Calculated properties

According to DFT (PBEsol), La<sub>3</sub>IrGe<sub>2</sub> (Pnma) has a modulus of rigidity (G) of 26 GPa and a Young's modulus of 68 GPa.

According to DFT (r2SCAN), Ti<sub>3</sub>Ta<sub>3</sub>Si<sub>4</sub> (Amm2) has a modulus of rigidity (G) of 124 GPa, a Young's modulus of 305 GPa, a ν of 0.23, a density of 8.67 g cm⁻³, a bulk modulus (K) of 186 GPa and a universal anisotropy index A^U of 0.19.

In experiments on CuInSe2 (I-42d), the shear modulus is 21.81 GPa (polycrystal, 295 K, from pulse-echo speeds of sound), the Young's modulus is 68.8 GPa (chalcopyrite, ultrasound), the Poisson's ratio is 0.35 (polycrystal, 295 K, from pulse-echo speeds of sound), the density is 5.65 g/cm³ (chalcopyrite) and the bulk modulus is 72 GPa (X-ray diffraction in a diamond anvil cell). According to DFT (r2SCAN), chalcopyrite copper indium diselenide has a modulus of rigidity (G) of 23.4 GPa, a Young's modulus of 62.3 GPa, a ν of 0.33, a density of 5.68 g cm⁻³, a bulk modulus (K) of 61.3 GPa and a universal anisotropy index A^U of 0.98.

According to DFT (r2SCAN), W<sub>42</sub>Tc<sub>6</sub>Si<sub>11</sub> (P4mm) has a modulus of rigidity (G) of 165 GPa and a Young's modulus of 416 GPa.